Calculated properties

When non-crystalline As21Sb16Te13Se50 is calculated with r2SCAN+rVV10 (remark: a learned potential made the glass), the phonon contribution to the entropy at 300 K is 5.35 k_B per atom and the vibrational zero-point energy is 23.0 meV per atom. We ran DFT-r2SCAN on monoclinic Sr2InSn4 (P21/m) and found that its E above hull is 83 meV per atom, its cohesive energy per atom is 3.17 eV/atom, its N(EF) is 0.39 per eV per atom, its bare electronic specific heat coefficient γ is 6.44 mJ/(mol K²), its theoretical density is 5.87 g/cc and its spin-orbit-corrected formation energy per atom is -0.448 eV/atom. We ran DFT-r2SCAN on rhombohedral CaZn17Al (R3m) and found that its E above hull is 83 meV per atom, its cohesive energy per atom is 1.67 eV/atom, its N(EF) is 0.28 per eV per atom, its bare electronic specific heat coefficient γ is 12.7 mJ/(mol K²) and its theoretical density is 6.62 g/cc. When Ba3NiNb2O9 (P-3m1) is calculated with r2SCAN+U, the equilibrium volume at 300 K is 13.77 Å3/atom, the density ρ at T = 300 K is 6.43 g/cc, the B_static is 150 GPa, the bulk modulus (0 K) is 146 GPa, the bulk modulus (300 K) is 142 GPa and the isobaric heat capacity at 300 K is 310 J/(mol K). In the lab, it shows a density of 6.554 g/cm³ (1:2 ordered hexagonal perovskite, theoretical density from lattice parameters). We ran DFT-r2SCAN on cubic Gd3In (Pm-3m) and found that its E above hull is 0.0 meV per atom, its cohesive energy per atom is 4.00 eV/atom, its N(EF) is 0.73 per eV per atom, its bare electronic specific heat coefficient γ is 6.92 mJ/(mol K²) and its theoretical density is 8.35 g/cc. When rhombohedral PtTe (R-3m) is calculated with PBEsol + spin-orbit coupling, the superconducting gap Δ is 0.063 meV, the λL is 41 nm, the SC coherence length (ξ) is 1800 nm, the electronic specific heat coefficient γ including electron-phonon enhancement is 3.3 mJ/(K² mol of formula units), the DOS at EF summed over both spin channels is 0.47 per eV per atom and the ωp is 5.9 eV. In experiments on PtTe (R-3m), the Sommerfeld coefficient is 3 mJ/(mol K²) (from 0.63 to 2.3 K, from the heat capacity, on a single crystal). We ran DFT-r2SCAN on La3Au2 (I4/mmm) and found that its E above hull is 60 meV per atom, its cohesive energy per atom is 4.41 eV/atom, its N(EF) is 0.89 per eV per atom, its bare electronic specific heat coefficient γ is 10.55 mJ/(mol K²), its theoretical density is 9.14 g/cc and its spin-orbit-corrected formation energy per atom is -0.694 eV/atom. We ran r2SCAN+rVV10 on hexagonal LaY3Se4 (P63/mmc) and found that its E above hull is 8 meV per atom, its cohesive energy per atom is 5.60 eV/atom, its N(EF) is 0.49 per eV per atom, its bare electronic specific heat coefficient γ is 9.36 mJ/(mol K²) and its theoretical density is 6.05 g/cc.